Calculated properties

According to DFT-r2SCAN, monoclinic La2MnFe2 (#12) has an elastic tensor component C11 of 62.6 GPa, an elastic tensor component C12 of 30.3 GPa, an elastic tensor component C13 of 40.0 GPa, an elastic tensor component C22 of 104 GPa, an elastic tensor component C23 of 34.6 GPa and an elastic tensor component C33 of 82.8 GPa.
According to r²SCAN+rVV10, monoclinic NiBSe3 (#12) has a hole effective mass along [010] of 0.40 m_e, an a-axis hole effective mass of 0.41 m_e and an out-of-plane hole effective mass (⊥ ab) of 7.4 m_e.
According to GW (G0W0 from r²SCAN), alpha-FeF3 has a calculated energy band gap of 5.5 eV.
According to DFT-HSE06, a substitutionally disordered alloy of SrGa1.5Al2.5O7 (#15) has a calculated energy band gap of 5.0 eV.
According to r²SCAN + SOC, Ba5SrTe6 (C2/m) has an electrical conductivity per relaxation time σ/τ of the undoped material in its most conductive direction at 900 K of 0.00023 ×10¹⁸ per Ω m s, a second-largest principal value of intrinsic σ/τ at 900 K of 0.00023 ×10¹⁸ per Ω m s and an undoped electrical conductivity over relaxation time along the third principal axis at 900 K of 0.00022 ×10¹⁸ per Ω m s.
At the HSE06 + SOC level, electron carriers in rhombohedral Ba2LaSbO6 (#148) shows a Seebeck coefficient (1e+18 cm⁻³ doping, 900 K) of -666 μV/K, a Seebeck coefficient (1e+19 cm⁻³ doping, 900 K) of -469 μV/K, a Seebeck coefficient (1e+20 cm⁻³ doping, 900 K) of -278 μV/K and a Seebeck coefficient (1e+21 cm⁻³ doping, 900 K) of -117 μV/K.
At the DFT-HSE06 level, tetragonal MgSc2Cu (#123) shows a bulk elastic modulus of 63 GPa.
At the DFT-HSE06 level, tetragonal Ca2Eu2P2O (#139) shows a calculated energy band gap of 0.7 eV.
According to DFT-HSE06, the oxygen-cadmium pair (OP–CdGa) in zincblende GaP (#216) has a binding energy of the complex (EF at the VBM, isolated defects minus complex) of 1.13 eV, a binding energy of the complex (EF at midgap, isolated defects minus complex) of 1.13 eV, a binding energy of the complex (EF at the CBM, isolated defects minus complex) of 0.22 eV and a binding energy of the complex (neutral defects, isolated defects minus complex) of 2.51 eV.
According to SevenNet-0 (machine-learned potential), tetragonal Ag2CdVTe4 (#121) (-1% uniaxial strain along [001]) has an E_strained − E_unstrained of 0.125 meV atom⁻¹ and an applied uniaxial stress (σ > 0 for tension) of -0.124 GPa.
In the lab, unstrained Si2N2O (Cmc21) shows a volume of 11.82 Å³/atom (diffraction). At the DFT-PBEsol level, sinoite (Si2N2O) (-1% uniaxial strain along [001]) shows a cell volume per atom of 12 A^3/atom.
At the DFT-r2SCAN level, hexagonal Sc2AlB6 (#191) shows an absorption cross section per unit volume of a small sphere in water from 400 to 700 nm of 15 μm²/μm³ and an absorption cross section per unit volume of a small sphere in water from 700 to 1350 nm of 11 μm²/μm³.
At the DFT-HSE06 level, the (110) surface of monoclinic ScNbO4 (#12) (3.7 Å film) shows a surface formation energy of 0.6 J m⁻².
At the r²SCAN+rVV10 level, Cs2Li2TiS4 (P42/mcm) shows a calculated energy band gap of 2.6 eV.
At the DFT-r2SCAN level, orthorhombic HfTaNb6 (#38) shows a heat of formation of 0.0 eV/atom.
According to DFT-PBEsol, the (10-11) surface of hexagonal Ca5Pb3 (#193) (13.0 Å film) has a vacuum work function of 2.8 eV.